Values from experiment

C5H2LiO4 (P-1, 24 atoms per cell, 150 K, diffraction) by measurement -> volume of the unit cell 248.9 Å³
BaZnPF (P4/nmm, Z = 2, 293 K, diffraction) by measurement -> volume of the unit cell 163.4 Å³
USi3 (Pm-3m, 4 atoms per cell, diffraction) by measurement -> volume of the unit cell 65.45 Å³
ZrPtSi (Pnma, 12 atoms per cell, quoted from experiment) by measurement -> volume of the unit cell 194.1 Å³
LaBrO (P4/nmm, Z = 2, diffraction) by measurement -> volume of the unit cell 127.9 Å³
Cu2ZnGeSe4 (kesterite, I-4, Z = 2) by measurement -> volume of the unit cell 346.7 Å³
Ti3AlC2 (P63/mmc, 12 atoms per cell, powder, X-ray diffraction) by measurement -> volume of the unit cell 151.3 Å³
SiOs (P213, Z = 4, diffraction) by measurement -> volume of the unit cell 105.8 Å³
Sc2FeS4 (Fd-3m, Z = 8, diffraction) by measurement -> volume of the unit cell 1158 Å³
TlI (CsCl type, Pm-3m, 2 atoms per cell, 298 K) by measurement -> volume of the unit cell 74.09 Å³
Fe12As5 (R3, hexagonal axes, 51 atoms per cell, diffraction) by measurement -> volume of the unit cell 650 Å³
LuPdIn (Fe2P type, P-62m, Z = 3) by measurement -> volume of the unit cell 185.7 Å³
Mg12Nd (β, body-centred tetragonal, I4/mmm, 26 atoms per cell, precipitate in aged Mg-Nd alloy) by measurement -> volume of the unit cell 630.3 Å³
H8C2SIN (P21/c, Z = 4, 150 K, diffraction) by measurement -> volume of the unit cell 619.5 Å³
MgB2 (P6/mmm, 3 atoms per cell, polycrystal) by measurement -> volume of the unit cell 29.08 Å³
Sm3SbO3 (C2/m, Z = 4, 293 K, diffraction) by measurement -> volume of the unit cell 552.6 Å³
CaMgSi (Pnma, 12 atoms per cell, powder XRD) by measurement -> volume of the unit cell 274.7 Å³
BaGe3 (P63/mmc, Z = 2, 293 K, powder XRD) by measurement -> volume of the unit cell 203.1 Å³
Cu2Se (berzelianite, Fm-3m, Z = 4) by measurement -> volume of the unit cell 189 Å³
Gd3Sc2Al3O12 (garnet, Ia-3d, 160 atoms per cell) by measurement -> volume of the unit cell 1916 Å³
SrGe4O9 (P321, 42 atoms per cell, X-ray powder diffraction) by measurement -> volume of the unit cell 529 Å³
CdSe (zinc blende, F-43m, 8 atoms per cell, parallel to surface, X-ray diffraction) by measurement -> volume of the unit cell 224.5 Å³
C12H12F3NO3S (P1, Z = 1, 293 K, diffraction) by measurement -> volume of the unit cell 333.1 Å³
Ru2FeSn (Fm-3m, Z = 4, 15 K, neutron powder diffraction) by measurement -> volume of the unit cell 236.7 Å³
Li3NbO4 (cubic, I-43m, Z = 8, powder X-ray diffraction) by measurement -> volume of the unit cell 599.7 Å³
Cd2Os2O7 (pyrochlore, Fd-3m, 88 atoms per cell, single crystal, 180 K, single-crystal X-ray diffraction) by measurement -> volume of the unit cell 1049 Å³
NiS2 (pyrite type, Pa-3, Z = 4, synthesised in LiCl-KCl melt, X-ray powder diffraction) by measurement -> volume of the unit cell 183.4 Å³
URu2Si2 (tetragonal ThCr2Si2-type, I4/mmm, Z = 2, single crystal, 300 K, single-crystal X-ray diffraction) by measurement -> volume of the unit cell 163.7 Å³
SrNi12B6 (R-3m, hexagonal axes, Z = 3, diffraction) by measurement -> volume of the unit cell 593.8 Å³
YbBr2 (Pbcn, 12 atoms per cell, single crystal, 293 K, single-crystal X-ray diffraction) by measurement -> volume of the unit cell 399.1 Å³
Co2FeSi (Fm-3m, Z = 4, powder XRD) by measurement -> volume of the unit cell 179.9 Å³
KNiF3 (perovskite, Pm-3m, Z = 1, cubic or pseudocubic cell) by measurement -> volume of the unit cell 64.58 Å³